Simulation summary

triclinic AlNa2K3Ge2S8 (space group #1) by r2SCAN meta-GGA -> volume 26.9 Å³/atom
Hg2Te (space group P3m1) by PET-MAD, harmonic, on a structure that the potential relaxed and DFT didn't -> lowest optical phonon at Γ (negative if imaginary) by a learned potential 2 cm⁻¹, highest phonon at Γ without the LO shift by a learned potential 134 cm⁻¹, lowest phonon among the waves that double the cell (negative if imaginary) by a learned potential 1 cm⁻¹, top of the phonon spectrum by a learned potential 147 cm⁻¹
tetragonal copper aluminum telluride (CuAlTe2) (space group #122), (110) surface plane, outermost layer CuAlTe2, subsurface CuAlTe2, from the bulk band edges by HSE06 hybrid DFT -> surface electron affinity 3.15 eV
Au4Al3 (space group I4/mmm), +3.6% shear strain between [110] and [001] by r2SCAN meta-GGA -> lowest optical phonon at the zone centre (negative if imaginary) 39.28 cm⁻¹
monoclinic Al3Zn2Ag2 (space group #12) by r2SCAN meta-GGA -> field gradient Vzz (Ag) 1.89 ×10²¹ V/m², field gradient's asymmetry (Ag) 0.17, field gradient Vzz (Zn) -2.68 ×10²¹ V/m², field gradient's asymmetry (Zn) 0.83, quadrupole coupling size (Zn) 7.90 MHz, highest NQR line (Zn) 2.15 MHz
La2IrAg (space group P21/m) by r2SCAN meta-GGA -> shear modulus 15.8 GPa, Young's modulus 43.2 GPa, Poisson ratio 0.37, density 8.91 g/cm³, hydrostatic bulk modulus 53.1 GPa, universal anisotropy index 1.3
tetragonal Sn6Ru4Ce (space group #121) by r2SCAN meta-GGA -> mean Bader charge (Ce) 1.51 e, mean Bader charge (Ru) -0.80 e, mean Bader charge (Sn) 0.28 e
tetragonal GaZnMn2 (space group #139) by r2SCAN meta-GGA -> nearest neighbours (Mn–Ga) 2.68 Å, nearest neighbours (Mn–Zn) 2.68 Å
hexagonal AlAuZr4N2 (space group #187) by r2SCAN meta-GGA -> mean Bader charge (Zr) 1.59 e, mean Bader charge (Au) -1.48 e, mean Bader charge (Al) -0.97 e, mean Bader charge (N) -1.96 e
tetragonal RuMg3Sc2 (space group #123) by r2SCAN meta-GGA -> nearest neighbours (Sc–Ru) 2.75 Å, nearest neighbours (Mg–Mg) 3.11 Å
rhombohedral barium hexafluoroplumbate(IV) (BaPbF6) (space group #148), electron transport by HSE06+SOC -> Seebeck coefficient at 300 K (doping 1e+18 per cm³) -462 μV/K, Seebeck coefficient at 300 K (doping 1e+19 per cm³) -267 μV/K, Seebeck coefficient at 300 K (doping 1e+20 per cm³) -102 μV/K, Seebeck coefficient at 300 K (doping 1e+21 per cm³) -25 μV/K
YSc5Ru4 (space group P4/mmm) by r2SCAN meta-GGA -> formation energy -0.48 eV/atom
orthorhombic CoCu2LaRa2O7 (space group #47) by HSE06 hybrid DFT -> calculated band gap 1.62 eV
tetragonal Pa8Ce (space group #139) by r2SCAN meta-GGA -> electrons per atom (filled shells, Pa 5f) 1.6, band centre from the Fermi level (filled shells, Pa 5f) -1.05 eV
monoclinic GaPt6Ni2 (space group #12) by r2SCAN meta-GGA -> formation energy -0.26 eV/atom
orthorhombic Zn3Se2Te (space group #44) by DFT (PBEsol) (remark: without LO-TO splitting) -> highest zone-center phonon frequency 219 cm-1
hexagonal Bi2ZnTi6 (space group #189) by r2SCAN meta-GGA -> bulk modulus 104 GPa
Ta2NbO6 (space group P42/mnm) by r2SCAN shifted to the HSE06 gap -> refractive index at long wavelengths 3.69, electronic permittivity 13.6, birefringence at long wavelengths 0.937, birefringence at 589 nm 4.447, onset of direct absorption at 1 per μm 1.09 eV
pseudowollastonite-type strontium metasilicate by r2SCAN meta-GGA -> lattice constant a 12.35 Å, lattice constant b 7.152 Å, lattice constant c 10.89 Å, density 3.648 g/cm³, mean distance to the nearest neighbour 1.782 Å, β of the conventional cell 111.6 °; vs experiment: a = 12.305, b = 7.129, c = 10.861 Å (single crystal, single-crystal diffraction, on the paper's own axes), density 3.65 g/cm³ (monoclinic)
L12 TaIr3 (space group Pm-3m) by DFT (PBEsol) -> density of states within about 0.4 eV of the Fermi level 0.411 states/eV per atom
monoclinic NpYCs2Se4 (space group #10) by r2SCAN+rVV10 -> energy above hull 3 meV/atom, cohesive energy 4.62 eV/atom, density 5.71 g/cm³
orthorhombic ZnAgSb (space group #39) by r2SCAN meta-GGA -> elastic constant (C11) 133 GPa, elastic constant (C12) 55.7 GPa, elastic constant (C13) 32.5 GPa, elastic constant (C22) 117 GPa, elastic constant (C23) 27.5 GPa, elastic constant (C33) 75.1 GPa
SnSe3 (space group P21/m), at 300 K by r2SCAN+rVV10 -> lattice thermal conductivity (a) 0.97 W/(m K), lattice thermal conductivity (b) 1.1 W/(m K), lattice thermal conductivity (c) 0.72 W/(m K)
LiPbBiF8 (space group I-4) by r2SCAN+SOC -> valence spin splitting 0.00 meV, conduction spin splitting 15 meV, conduction spin splitting coefficient α 0.11 eV Å
orthorhombic CuFr4Br3 (space group #65) by DFT (PBEsol) -> formation energy -1.18 eV/atom
monoclinic WMo2Se6 (space group #8), at 1.5 GPa by HSE06+D3 -> lowest optical phonon at the zone centre (negative if imaginary) 120.3 cm⁻¹
cubic Al3MnSr (space group #221) by r2SCAN meta-GGA -> permittivity at 633 nm (ε1) 15, permittivity at 633 nm (ε2) 13
hexagonal Nb3Ba4O12(11-20) surface (space group #186) by r2SCAN meta-GGA -> surface energy 0.55 J/m2
monoclinic HgLiCsF4 (space group #11) by r2SCAN meta-GGA -> electron density of states mass 0.69 m_e, effective density of conduction states at 300 K 1.4e+19 per cm³, distance to the next conduction band 2.08 eV, hole mass 17 m_e, hole density of states mass 19 m_e, effective density of valence states at 300 K 2e+21 per cm³
orthorhombic CoTmCsS3 (space group #63) by r2SCAN+rVV10 (remark: 4f levels left out) -> energy above hull 0.0 meV/atom, density 4.94 g/cm³, net moment without 4f moments 0.00 μB per formula unit
RbMgAuS2 (space group Cmme) by r2SCAN+rVV10 shifted to the HSE06 gap -> refractive index at long wavelengths 2.19, electronic permittivity 4.80, refractive index at 589 nm 2.30, birefringence at long wavelengths 0.090, birefringence at 589 nm 0.107, Abbe number 14
tetragonal ZnAu2Pt (space group #99) by r2SCAN meta-GGA -> formation energy -0.24 eV/atom